Compound & Symmetry & Functional & Bulk modulus [GPa] & measured \\
\hline
Ti3TaC4 (titanium tantalum carbide) & Pm-3m & DFT (r2SCAN) & 286 & - \\
B2 MgSc & Pm-3m & DFT (r2SCAN) & 52 & - \\
ZnSeO4 & F-43m & DFT (r2SCAN) & 70 & - \\
Ti2C (titanium carbide) & P-3m1 & DFT (r2SCAN) & 144 & - \\
Mn-Co-Pt compound MnCo2Pt9 & P4/mmm & DFT (PBEsol) & 259 & - \\
AuAgY2Ca2Se2Te4 & Amm2 & DFT (PBEsol) & 51 & - \\
SrGeO3 & P21/c & DFT (r2SCAN) & 52 & SrGeO3 (Pm-3m): bulk modulus = 194 GPa (powder X-ray diffraction in a diamond anvil cell) \\
AgBa7Sb2O2 & I4/mmm & r2SCAN+rVV10 & 37 & - \\
La6Bi3Te2Se & C2/m & r2SCAN+rVV10 & 58 & - \\
Y4Pt3Au & Pmm2 & DFT (r2SCAN) & 105 & - \\
La-Ir compound LaIr & P6_3/mmc & DFT (r2SCAN) & 100 & - \\
Ti-Nb-Zn compound Ti3Nb2Zn3 & Immm & DFT (r2SCAN) & 127 & - \\
Ca-Ag-Zn compound Ca2AgZn7 & P-4m2 & DFT (r2SCAN) & 61 & - \\
zinc-blende AlP & - & DFT (r2SCAN) & 90 & bulk modulus = 95 GPa \\
ScZrFeCo & F-43m & DFT (r2SCAN) & 113 & - \\
Ag2BiCuTe4 (silver bismuth copper telluride) & I-42m & r2SCAN+rVV10 & 48 & - \\
Li2O (lithium oxide) & Fm-3m & r2SCAN+rVV10 & 89 & bulk modulus = 89 GPa (room temperature or extrapolated to static limit) \\
SrO (strontium oxide) & P6_3/mmc & DFT (r2SCAN) & 90 & SrO (NaCl type, Fm-3m): bulk modulus = 91 GPa (mean cation polyhedral modulus, equals crystal's by symmetry) \\
Li3AuS2 (lithium gold sulfide) & Ibam & r2SCAN+rVV10 & 44 & - \\
Y-Pt-Al compound Y2Pt9Al & Cmmm & DFT (r2SCAN) & 195 & - \\
Zr27AsTe26 & P-6m2 & DFT (r2SCAN) & 101 & - \\
Y2Ge (yttrium germanide) & Pnma & r2SCAN+rVV10 & 69 & - \\
La5Ge3N & I4/mcm & DFT (r2SCAN) & 46 & - \\
α-WB & I41/amd & PET-OMat, Reuss's bound at 300 K, on a structure that the potential relaxed and DFT didn't & 330 & bulk modulus = 381 GPa (powder, radial X-ray diffraction in a diamond anvil cell to 36 GPa) \\